Experiment gives ZnAs2 (P21/c) a band gap of 0.92 eV. We ran M11 on ZnAs2 (I4122, #98) and found that its calculated minimum vertical band gap is 6.059 eV.
We ran DFT-LDA on C6N6O3 (P21) (at 6 GPa) and found that its calculated minimum vertical band gap is 2.666 eV.
When C4H9N5 (C2/c) is calculated with optB88-vdW, the calculated minimum vertical band gap is 4.956 eV.
When BaHfAs2O8 (C2/m, #12) is calculated with DD-r2SCANH, the calculated minimum vertical band gap is 7.863 eV.
When CdAlSbSe (R3m, #160) (biaxial ε_∥ = -2%, (0001) plane) is calculated with CAM-B3LYP, the calculated minimum vertical band gap is 3.648 eV, the strain energy E_s is 8.534 meV/atom and the mean in-plane stress (negative in compression) is -2.417 GPa.
As measured, CdZnSe2 (alloy, F-43m) has a band gap of 2.1 eV (experimental value quoted from Adachi's 2009 compilation). When CdZnSe2 (Cm) is calculated with WC, the calculated minimum vertical band gap is 0.847 eV.
When Mg4SSe3 (Pm-3m, #221) (under an applied pressure of 6 GPa) is calculated with DFT (PBEsol), the calculated minimum vertical band gap is 2.014 eV.
We ran HISS+SOC on a (010) thin film of MgHgS2 (approximately 9 Å thick, indexed in the ordered unit cell, with Pb on the outermost Hg sites) and found that its calculated minimum vertical band gap is 2.675 eV.
In the lab, In0.5Ga0.5N (alloy, wurtzite, P63mc) shows a band gap of 1.75 eV (film, 295 K, optical absorption). When InGaN2 (P3m1) (-3% uniaxial strain along [0001]) is calculated with evGW@r2SCAN, the calculated minimum vertical band gap is 1.610 eV.
We ran hybrid DFT (HSE06) on HfNb2O7 (Pa-3, #205) (under an applied pressure of 4 GPa) and found that its calculated minimum vertical band gap is 5.582 eV.
When Cs3RbN6Br2 (P4, #75) (fixed Cs3RbN6I2 cell) is calculated with hybrid DFT (HSE06), the calculated minimum vertical band gap is 4.964 eV.
When LiNbO3-type ZnGeO3 (R3c) (-2.4% biaxial strain in the (11-20) plane) is calculated with hybrid DFT (HSE06), the calculated minimum vertical band gap is 3.981 eV and the median energy of optical transitions is 12.34 eV.
We ran hybrid DFT (HSE06) on NaAlSe2 (P-3m1, #164) and found that its calculated minimum vertical band gap is 3.259 eV and its harmonic mean of the directional hole effective masses is 0.506 m_0.
When GaCl3 (P-1, #2) is calculated with DFT-LDA, the calculated minimum vertical band gap is 3.622 eV.
We ran hybrid DFT (HSE06) on AgTl2GaF6 (P-3m1) and found that its calculated minimum vertical band gap is 5.092 eV.
When CsRbMgSe2 (I-4m2, #119) is calculated with hybrid DFT (HSE06), the calculated minimum vertical band gap is 2.147 eV and the median energy of optical transitions is 5.717 eV.
We ran SCAN on Cs3RbCl4 (Cmmm) and found that its calculated minimum vertical band gap is 5.382 eV.
When Mg5S3SeTe (Imm2, #44) (under an applied pressure of 2 GPa) is calculated with DFT (r2SCAN), the calculated minimum vertical band gap is 2.623 eV.
When ZrGeO4 (I41md, #109) (fixed ZrPbO4 cell) is calculated with hybrid DFT (HSE06), the calculated minimum vertical band gap is 2.575 eV.
When YFI2 (P63/mmc) (+1.5% biaxial strain in the (11-20) plane) is calculated with DD-RSH-CAM, the calculated minimum vertical band gap is 4.503 eV.
When SnSi7 (P-4m2, #115) (fixed GeSi7 cell) is calculated with HSE12, the calculated minimum vertical band gap is 0.935 eV.
We ran r2SCANh on Li2BaCaSb2 (P-3m1, #164) and found that its calculated minimum vertical band gap is 1.474 eV.
We ran HSEsol on Mg2Cd3S4Se (Imm2, #44) (biaxial ε_∥ = +1.5%, (001) plane) and found that its calculated minimum vertical band gap is 2.510 eV.
We ran DD-RSH-CAM on Sr3OTe2 (P-3m1, #164) and found that its calculated minimum vertical band gap is 2.581 eV.
We ran HISS on the (100) surface of RbAgO2 (Cmcm) (7.0 Å film) and found that its calculated minimum vertical band gap is 3.266 eV.
When K2Li2TiSe4 (C2/m, #12) is calculated with HSE12, the calculated minimum vertical band gap is 1.372 eV.
When ZrSnPtS6 (P3m1) (+0.5% biaxial strain in the (0001) plane) is calculated with ωB97X, the calculated minimum vertical band gap is 6.503 eV.
When C2H3AgClN (P21/m, #11) (under an applied pressure of 3 GPa) is calculated with SG4, the calculated minimum vertical band gap is 3.063 eV.
We ran hybrid DFT (HSE06) on GaAl4AsSb4 (R3m, #160) and found that its calculated minimum vertical band gap is 0.376 eV.
As measured, PbSe (Fm-3m) has a smallest direct gap of 0.29 eV (rocksalt, 300 K, direct). We ran DD-r2SCANH+SOC on rock-salt PbSe (Fm-3m, #225) and found that its calculated minimum vertical band gap is 0.159 eV.
We ran PBEsol0+SOC on Mg2Zn2STe3 (Pmm2, #25) and found that its calculated minimum vertical band gap is 2.531 eV.
When Ba2Sc2O5 (C2/m, #12) is calculated with DFT-LDA, the calculated minimum vertical band gap is 3.795 eV.